Computed values

| compound | symmetry | case | lab value | functional | average volume per atom [A^3/atom] |
|---|---|---|---|---|---|
| LiBaB9O15 | R-3c | - | volume 11.43 Å³/atom (diffraction) | DFT-PBEsol | 11.5 |
| K2Hg3IrO6 | C2/m | - | - | DFT-r2SCAN | 15.7 |
| LaLuSi2 | Amm2 | - | - | r²SCAN+D3(BJ) | 22.7 |
| ordered PbSe0.75Te0.25 | R3m | - | - | HISS+SOC | 40.0 |
| Ag2AuGeTe4 | I-42m | - | - | r²SCAN+rVV10 | 30.2 |
| Ta2IrAl5 | C2/m | +1.2% uniaxial strain along [010] | - | DFT-PBEsol | 15.7 |
| Tm4Zr3O12 | P-1 | - | - | DFT-r2SCAN | 12.8 |
| YReCo4 | F-43m | - | - | DFT-PBEsol | 13.1 |
| PdScTe3 | P63/mmc | - | - | r²SCAN+rVV10 | 26.9 |
| In6ReO12 | R-3 | - | - | DFT-r2SCAN | 12.3 |
| TiV2Rh9 | P-3m1 | - | - | PET-OMAD-S (machine-learned potential) | 13.4 |
| AsTe5 | Cmmm | - | - | r²SCAN+rVV10 | 30.1 |